Computed values

1. Bi3PtO7 (C2221, orthorhombic): r²SCAN total DOS at the Fermi energy calculated with SOC 0.30 per eV per atom
2. 2D heterostructure zirconium diselenide/MoSTe: r2SCAN+rVV10 (remark: unreliable, as it has next to no gap) interlayer adhesion energy 16.5 meV/Å^2, interlayer distance 3.66 Å
3. Na3AcBi2S6 (C2/m, monoclinic): r2SCAN+rVV10 occupation n_6s per Bi atom 2.0, centroid of the occupied Bi 6s PDOS (E_VBM = 0) -9.39 eV, occupation n_6p per Bi atom 2.1, occupation n_6d per Ac atom 1.8, occupation n_5f per Ac atom 0.5, centroid of the occupied Ac 5f PDOS (E_VBM = 0) -3.01 eV
4. C4H18Cl6Hg3N2O2S2 (P-1, triclinic): r2SCAN+rVV10 mean atomic volume 12.4 Å³/atom [measured: volume = 12.81 Å³/atom (193 K, diffraction)]
5. CdSbP (P3m1, trigonal): r2SCAN+rVV10 min. optical phonon freq. at Γ (imag. as negative) 93.45 1/cm
6. TiRhPdCu (Pmmm, orthorhombic): r²SCAN ε″ (interband, 0.5 eV) 13, ε″ (interband, 0.75 eV) 16, ε″ (interband, 1 eV) 22, ε″ (interband, 1.25 eV) 34, ε″ (interband, 1.5 eV) 40, ε″ (interband, 2 eV) 60
7. CsRb5Br6 (C2/m): r2SCAN+rVV10 mean atomic volume 41.3 Å³/atom
8. Mn2Co4Al3In3 (I4/mmm): PBEsol+DMFT largest paramagnetic-state d-shell local moment at long times 3.188 μ_B, largest equal-time local magnetic moment of any d shell 3.410 μ_B
9. Na8Bi2Te (Immm): r2SCAN+rVV10 average net Bader charge per Na atom 0.78 e, average net Bader charge per Bi atom -2.27 e, average net Bader charge per Te atom -1.74 e
10. Ga2AlN2As (P63mc, hexagonal): HSEsol N(E) within ~0.4 eV of E_F 0.126 states/eV per atom
11. CsCdCmTe3 (Cmcm, orthorhombic): r2SCAN+rVV10 shifted to the HSE06 gap theoretical absorption onset energy minus bandgap 0.18 eV, E_onset (direct absorption, α = 10/μm) 2.76 eV, α_dir(589 nm) 0.00 per μm, η_max of an ideal 0.5 μm thick solar cell (direct transitions only) 12.2 %
12. elpasolite Cs2NaBiF6: HSE theoretical minimum direct band gap 6.68 eV, theoretical band gap including spin-orbit coupling 5.21 eV, theoretical SOC-corrected minimum direct gap 5.58 eV
13. PbV2O7 (P-31c, trigonal), element: O: r2SCAN+U formation energy of a surface O vacancy 0.99 eV
14. beta-InSe (P63/mmc): rVV10 min. optical phonon freq. at Γ (imag. as negative) 16.49 1/cm
15. Ca5MgCu2 (Immm, orthorhombic): r²SCAN ρλ along the worst axis 25.0 ×10⁻¹⁶ Ω m²
16. La3Ta2N5O2 (I4/mmm): EV93 (remark: doubtful) harmonic mean of the directional hole effective masses 0.291 m0
17. Y3IrGe3 (C2/m, monoclinic): r²SCAN occupation n_4d per Y atom 2.1, occupied Y 4d band center relative to the Fermi level -2.32 eV, occupation n_5d per Ir atom 8.1, occupied Ir 5d band center relative to the Fermi level -2.86 eV, occupation n_4s per Ge atom 1.3, occupied Ge 4s band center relative to the Fermi level -8.98 eV
18. scandium arsenate (ScAsO4) (Cmcm, orthorhombic): r²SCAN (remark: doubtful) harmonic mean of the directional hole effective masses 2.717 m0
19. AgCuZnSiS4 (I-4, tetragonal): HSE03+SOC CBM effective mass 0.23 m0
20. dipotassium cyanurate (K2C3O3N3H) (Cmcm, orthorhombic): r²SCAN formation energy from the elements -1.02 eV/atom
21. NaScNb(PO4)3 (R3c, rhombohedral): HSE theoretical band-gap energy 4.18 eV
22. Al2Se3 (Cc), O on Se's site, site 4a at 0.14 0.42 0.36: r2SCAN+rVV10 with HSE06 band edges (remark: further charges may be stable) unpaired electron count at charge +1 1, unpaired electron count at charge 0 0.00, unpaired electron count at charge -2 0.00
23. Ta3SnC2 (P63/mmc, hexagonal): r²SCAN unscreened free-carrier plasma energy ħω_p 4.70 eV, minimum unscreened plasma energy over polarizations 3.98 eV, lowest bulk plasmon energy 21.22 eV, LSPR quality factor −ε′/ε″ (λ = 633 nm) 0.24, solar absorptance at zero transmittance 36 %, T_vis of a 10 nm film 21 %
24. YMg2Zn (Cmcm): r²SCAN shear modulus of elasticity 27.5 GPa, E-modulus 70.4 GPa, Poisson ratio (ν) 0.28, theoretical density 3.71 g/cc, bulk modulus (K) 52.7 GPa, universal elastic anisotropy (A_U) 5.3